Computed values

We ran DD-RSH-CAM on arsenic at the bismuth position (site 2 of 2) in Bi4V2O11 (P-1) (1 in 8) and found that its calculated largest Eg near the Fermi energy is 4.251 eV and its calculated E_LUMO − E_HOMO is 4.251 eV.

When a neutral oxygen vacancy (next to 3 Ge and 1 Mg) in Mg2Ge3O8 (P6_3mc) (26-atom cell) is calculated with DD-r2SCANH, the calculated largest Eg near the Fermi energy is 3.640 eV and the calculated E_LUMO − E_HOMO is 3.640 eV.

When selenium at the zinc position in orthorhombic perovskite ZnGeO3 (1 in 8) is calculated with TM, the calculated largest Eg near the Fermi energy is 1.587 eV and the calculated E_LUMO − E_HOMO is 0.310 eV.

We ran PBE0 on chlorine at the sulfur position in Cu3VS3Se (R3m) (1 in 12) and found that its calculated largest Eg near the Fermi energy is 2.352 eV, its calculated E_LUMO − E_HOMO is 2.352 eV, its total spin moment ms of the cell is 1 μ_B and its highest spin moment of any atom is 1.028 μ_B.

We ran M08-SO on LiFeO3 (R-3) and found that its calculated largest Eg near the Fermi energy is 4.828 eV, its calculated E_LUMO − E_HOMO is 4.828 eV and its highest spin moment of any atom is 3.351 μ_B.

When germanium at the phosphorus position (site 4 of 4) in Al6P4AsSb (Pm) (1 in 16) is calculated with PBEsol, the calculated largest Eg near the Fermi energy is 0.477 eV and the calculated E_LUMO − E_HOMO is 0.000 eV.

We ran HSEsol on iron at the germanium position in Ti2GeO6 (C2/c) (1 in 4) and found that its calculated largest Eg near the Fermi energy is 2.757 eV, its calculated E_LUMO − E_HOMO is 2.757 eV, its total spin moment ms of the cell is 4 μ_B and its highest spin moment of any atom is 3.101 μ_B.

When NiAs-type MgTe (P6_3/mmc) is calculated with DD-r2SCANH, the calculated largest Eg near the Fermi energy is 1.850 eV and the calculated E_LUMO − E_HOMO is 1.850 eV. Experimentally, MgTe (phase not stated) has a band gap of 3.5 eV (approximate value).

When niobium at the tungsten position in W2OF8 (C2/m) (1 in 6) is calculated with HSE06, the calculated largest Eg near the Fermi energy is 4.995 eV and the calculated E_LUMO − E_HOMO is 0.000 eV.

When chromium at the titanium position in MgAgAs-type TiPtGe (1 in 8) is calculated with HSE06, the calculated largest Eg near the Fermi energy is 0.723 eV, the calculated E_LUMO − E_HOMO is 0.723 eV, the total spin moment ms of the cell is 2 μ_B and the highest spin moment of any atom is 3.234 μ_B.

When a neutral oxygen vacancy (next to 1 W) in Ba3Sc2WO9 (P-3m1) (30-atom cell) is calculated with PBEsol (remark: doubtful: the moment doesn't fit the electron count, so bands are partly filled on this k-mesh), the calculated largest Eg near the Fermi energy is 1.639 eV and the calculated E_LUMO − E_HOMO is 0.000 eV.

When a neutral rubidium vacancy in RbKSe5 (Cm) (28-atom cell) is calculated with HLE17, the calculated largest Eg near the Fermi energy is 1.230 eV and the calculated E_LUMO − E_HOMO is 0.000 eV.

When Al6P3AsSb2 (P3m1) is calculated with PBE0, the calculated largest Eg near the Fermi energy is 1.544 eV and the calculated E_LUMO − E_HOMO is 1.544 eV.

We ran HSE06 on neutral antisite niobium on the scandium sublattice in Sc2AlNbO7 (Cm) (33-atom cell) and found that its calculated largest Eg near the Fermi energy is 3.805 eV, its calculated E_LUMO − E_HOMO is 1.668 eV, its total spin moment ms of the cell is 2 μ_B and its highest spin moment of any atom is 1.084 μ_B.

When Cu2FeSiSe4 (Fmm2) is calculated with HISS, the calculated largest Eg near the Fermi energy is 2.619 eV, the calculated E_LUMO − E_HOMO is 2.619 eV and the highest spin moment of any atom is 3.639 μ_B.

When lead at the antimony position in RhSbSe (P2_13) (1 in 16) is calculated with MS0, the calculated largest Eg near the Fermi energy is 0.771 eV and the calculated E_LUMO − E_HOMO is 0.000 eV.

When neutral antisite tin on the hafnium sublattice (site 2 of 2) in Hf2TiSnS8 (P3m1) (36-atom cell) is calculated with HSE06+D3(BJ), the calculated largest Eg near the Fermi energy is 1.162 eV and the calculated E_LUMO − E_HOMO is 1.162 eV.

When Rb2Cu2TiTe4 (C222) is calculated with r2SCAN, the calculated largest Eg near the Fermi energy is 1.111 eV and the calculated E_LUMO − E_HOMO is 1.111 eV.

When hafnium at the indium position in AgInSiSe4 (I-4) (1 in 5) is calculated with TASK, the calculated largest Eg near the Fermi energy is 1.702 eV and the calculated E_LUMO − E_HOMO is 0.731 eV.

We ran DD-RSH-CAM on palladium at the zinc position (site 3 of 3) in 6H-ZnS (1 in 18) (remark: doubtful: the moment doesn't fit the electron count, so bands are partly filled on this k-mesh) and found that its calculated largest Eg near the Fermi energy is 1.380 eV, its calculated E_LUMO − E_HOMO is 0.000 eV, its total spin moment ms of the cell is 1 μ_B and its highest spin moment of any atom is 0.669 μ_B. As measured, undoped ZnS (6H, P63mc) has a band gap of 3.84 eV.

When Pt substituting for Zn in kesterite Cu2ZnGeS4 (I-4) (1 in 5) is calculated with HSE06 (remark: doubtful: a hybrid seldom loses a moment, so this one has probably kept a false state from its start), the calculated largest Eg near the Fermi energy is 0.918 eV, the calculated E_LUMO − E_HOMO is 0.342 eV, the total spin moment ms of the cell is 0.000 μ_B and the highest spin moment of any atom is 0.000 μ_B. Measurements on undoped Cu2ZnGeS4 (I-4) find a band gap of 2.25 eV (single crystal, spectroscopic ellipsometry at room temperature).

We ran RS-DDH on Cd substituting for Zn in La2PdZnO6 (R-3) (1 in 4) and found that its calculated largest Eg near the Fermi energy is 2.627 eV and its calculated E_LUMO − E_HOMO is 2.627 eV.

We ran Hartree-Fock on C substituting for N (site 1 of 8) in Sc2InAlN4 (Pmm2) (6.25% C) (remark: doubtful: a hybrid seldom loses a moment, so this one has probably kept a false state from its start) and found that its calculated largest Eg near the Fermi energy is 4.224 eV and its calculated E_LUMO − E_HOMO is 0.000 eV.

When In5Ga2AlN8 (P3m1) is calculated with HSE06, the calculated largest Eg near the Fermi energy is 1.242 eV and the calculated E_LUMO − E_HOMO is 1.242 eV.

We ran HSE06+D3(BJ) on phosphorus at the sulfur position (site 1 of 5) in Sn3PtS5Se3 (Pm) (1 in 10) (remark: doubtful: the moment doesn't fit the electron count, so bands are partly filled on this k-mesh) and found that its calculated largest Eg near the Fermi energy is 0.471 eV, its calculated E_LUMO − E_HOMO is 0.000 eV, its total spin moment ms of the cell is 0.750 μ_B and its highest spin moment of any atom is 0.311 μ_B.

We ran optB88-vdW on Ga substituting for Al (next to 3 Sb and 1 Se) in Al5Sb3Se3 (Pmm2) (1 in 20) and found that its calculated largest Eg near the Fermi energy is 0.766 eV and its calculated E_LUMO − E_HOMO is 0.766 eV.

When Mg4NiO5 (C2/m) is calculated with revPBE0, the calculated largest Eg near the Fermi energy is 6.040 eV, the calculated E_LUMO − E_HOMO is 6.040 eV and the highest spin moment of any atom is 1.702 μ_B.

When BeCdGe2P4 (I-4) is calculated with TASK, the calculated largest Eg near the Fermi energy is 1.607 eV and the calculated E_LUMO − E_HOMO is 1.607 eV.

When silicon at the phosphorus position (site 1 of 8) in In3Al5P8 (R3m) (1 in 24) is calculated with HSE06, the calculated largest Eg near the Fermi energy is 1.207 eV and the calculated E_LUMO − E_HOMO is 0.000 eV.

We ran HSE06 on phosphorus at the oxygen position (site 1 of 2) in La3YO6 (R-3) (1 in 24) and found that its calculated largest Eg near the Fermi energy is 2.115 eV, its calculated E_LUMO − E_HOMO is 1.547 eV, its total spin moment ms of the cell is 1 μ_B and its highest spin moment of any atom is 0.532 μ_B.

We ran HSE06 on Pd substituting for Al in ZnAl2O4 spinel (Fd-3m) (1 in 8) and found that its calculated largest Eg near the Fermi energy is 1.882 eV, its calculated E_LUMO − E_HOMO is 1.882 eV, its total spin moment ms of the cell is 1 μ_B and its highest spin moment of any atom is 0.591 μ_B.

We ran r2SCAN+SOC on cadmium at the silicon position in rutile-type SiO2 (1 in 16) and found that its calculated largest Eg near the Fermi energy is 5.882 eV and its calculated E_LUMO − E_HOMO is 0.000 eV. In the lab, undoped SiO2 (P42/mnm) shows an optical gap of 8.75 eV (single crystal, 290 K, optical absorption threshold).